[r²SCAN] La₂ZrO₅ [Pnma, No. 62], 300 K: frequency below which heat is carried (50%) = 48 cm-1, frequency below which heat is carried (90%) = 348 cm-1
[r²SCAN] Pd₂Zn [Pnma, No. 62]: permittivity at 633 nm (ε1) = -9.8, permittivity at 633 nm (ε2) = 21
[r²SCAN] BaPd₂SbP(101) [I4/mmm, No. 139], top layer Pd, then Ba and, on the other side, top layer Ba, then P: mean surface energy = 0.89 J/m², mean tensile surface stress averaged over directions = 1.1 N/m
[r²SCAN] ordered BaSn₀.₅Ge₁.₅ [Fmmm, No. 69]: states at Fermi level with spin-orbit coupling = 0.43 per eV per atom
[r²SCAN+rVV10] ordered Mg₀.₅Cd₀.₅Se [R3m, No. 160]: hole mass (in the ab plane) = 0.59 m_e, hole mass (along c) = 4.1 m_e
[r²SCAN] Mg3RhCu2 [P-3m1]: mean Bader charge (Mg) = 1.57 e, mean Bader charge (Rh) = -2.16 e, mean Bader charge (Cu) = -1.27 e
[r²SCANh] BaTi6O13 [P-1]: volume = 11.4 Å³/atom; vs experiment: volume = 11.44 Å³/atom (diffraction)
[phonons at Γ and the response to a field (r²SCAN)] InGa₁₂AlN₁₄ [Pmm2, No. 25], temperature: 300, bands: hse06, carriers: holes, doping: 19: static permittivity, as AMSET was given it = 10.1, polar phonon's effective energy = 89 meV
[r²SCAN+U shifted to the HSE06 gap] YBiCr₂O₈ [F222, No. 22]: computed onset above band gap = 0.04 eV, onset of direct absorption at 10 per μm = 1.74 eV, direct absorption at 589 nm = 22 per μm, efficiency of an ideal solar cell 0.5 μm thick by direct absorption = 27.7 %
[r²SCAN] YNiSb [F-43m]: electron Frohlich coupling = 0.210, electron polaron binding = 5.3 meV, hole Frohlich coupling = 0.125, hole polaron binding = 3.1 meV, hole polaron mass = 0.34 m_e, mean longitudinal polar phonon = 25 meV
[DFT-LDA] ordered Sn₀.₅Si₀.₅Pb [R3m, No. 160]: formation energy = 0.35 eV/atom
[MACE-MPA-0 (machine-learned potential)] Sc2TeS [P63/mmc]: lowest optical phonon at the zone centre (negative if imaginary) = 78.51 cm⁻¹
[r²SCAN] HgCd(SeCN)₄ [I4̄, No. 82]: field gradient Vzz (Cd) = 2.24 ×10²¹ V/m², field gradient's asymmetry (Cd) = 0.00, field gradient's asymmetry (C) = 0.02, field gradient Vzz (N) = -3.49 ×10²¹ V/m², field gradient's asymmetry (N) = 0.48
[the study of a defect (r²SCAN, against HSE06's band edges)] AlN [Fm-3m], Mg on Al's site: defect's formation energy in mid-gap, under the growth that favours it = -1.10 eV
[r²SCAN] Sr₂CaYS₄ [P2/m, No. 10]: states at the Fermi level per eV per atom of its element (Sr 4d) = 0.31, states at the Fermi level per eV per atom of its element (Ca 3d) = 0.20, states at the Fermi level per eV per atom of its element (Y 4d) = 0.79, states at the Fermi level per eV per atom of its element (S 3p) = 0.032
[r²SCAN] Mg₂Pd₃Pt₃ [Pmmm, No. 47]: nearest neighbours (Mg–Pd) = 2.77 Å, nearest neighbours (Pd–Pt) = 2.77 Å, nearest neighbours (Pt–Pt) = 2.77 Å
[vdW-DF2] Mn₃Ir [I4/mmm, No. 139]: net magnetic moment = 0.33 μB/atom
[r²SCAN] Mg6ZnGa5 [Cmmm]: states at the Fermi level per eV per atom of its element (Zn 3d) = 0.009, states at the Fermi level per eV per atom of its element (Ga 4s) = 0.085, states at the Fermi level per eV per atom of its element (Ga 4p) = 0.44
[PET-OMat-S (machine-learned potential)] TiFe2Si [Fm-3m]: volume = 11.5 Å³/atom
[r²SCAN] TbB3O6 [Pbcn] (remark: without LO-TO splitting): highest zone-center phonon frequency = 1549 cm-1
[GGA-PBEsol] Fe9Co2Pt [P4/mmm]: density of states within about 0.4 eV of the Fermi level = 0.769 states/eV per atom, spin polarisation near the Fermi level = -23.11 %, largest spin moment on one atom = 2.660 μB, magnetocrystalline anisotropy (positive for an easy axis) = 0.111 meV/atom, magnetocrystalline anisotropy per volume (positive for an easy axis) = 1.547 MJ/m³, orbital moment of the most magnetic element = 0.056 μB
[HSE] FrGaSSe(110) [P1̄, No. 2], 10.6 Å slab: computed smallest direct gap = 3.470 eV
[PET-OMat-S+D3(BJ) (machine-learned potential)] MgCd₂STe₂(010) [Imm2, No. 44], 19.9 Å slab: surface energy = 0.38 J/m2
[DD-RSH-CAM] MgZnSeS [R3m], Zn vacancy (remark: further charges may be stable): transition level below conduction band (+3/+2) = 3.77 eV, transition level above valence band (+2/0) = 1.03 eV, transition level below conduction band (+2/0) = 2.83 eV, transition level above valence band (0/-1) = 1.44 eV, transition level below conduction band (0/-1) = 2.42 eV
[r²SCAN] LaWB4 [Pbam]: volume = 11.6 Å³/atom
[r²SCAN] Ag/a-Al₂O₃ interface (remark: a learned potential made the glass; this method failed a lab check: effective work function on HfO₂): effective work function = 4.103 eV
[r²SCAN + spin-orbit coupling] Ag₂SiTe₂Se [Cmc2₁, No. 36], electron carriers (remark: The undoped crystal's own electrons and holes change the coefficient by 10 μV/K or more up to 10¹⁸ per cm³ at 900 K, and the second set's often at heavier doping and lower temperature too. Those values hang on the gap, and on giving electrons and holes the same relaxation time. r2SCAN usually makes a gap too narrow. HSE06 gives these bands a gap of 1.03 eV): highest power factor over relaxation time (300 K) = 7.1 ×10¹⁰ W/(m K² s), highest power factor over relaxation time (600 K) = 16 ×10¹⁰ W/(m K² s), highest power factor over relaxation time (900 K) = 22 ×10¹⁰ W/(m K² s)
[DFT-LDA] rocksalt PbS: volume = 24.9 Å³/atom; vs experiment: volume = 26.06 Å³/atom (250 K, diffraction)
[DFT-LDA] HfAlC₂ [P4/mmm, No. 123]: lowest optical phonon at the zone centre (negative if imaginary) = 165.0 cm⁻¹
[PET-OMat-S (machine-learned potential)] tetragonal YSi₂ (remark: without LO-TO splitting): highest zone-center phonon frequency = 392 cm-1
[r²SCAN] KAlB₁₄ [Imma, No. 74]: hole mass (along b) = 0.75 m_e, hole mass (along a) = 1.1 m_e, hole mass (along c) = 1.4 m_e
[r²SCAN+rVV10] Rb₂CdSnTe₄ [I4̄2m, No. 121]: bulk over shear modulus = 1.64, longitudinal sound speed = 2.63 km/s, transverse sound speed = 1.53 km/s, mean sound speed = 1.69 km/s, Debye temperature = 153 K, minimum lattice thermal conductivity = 0.29 W/(m K)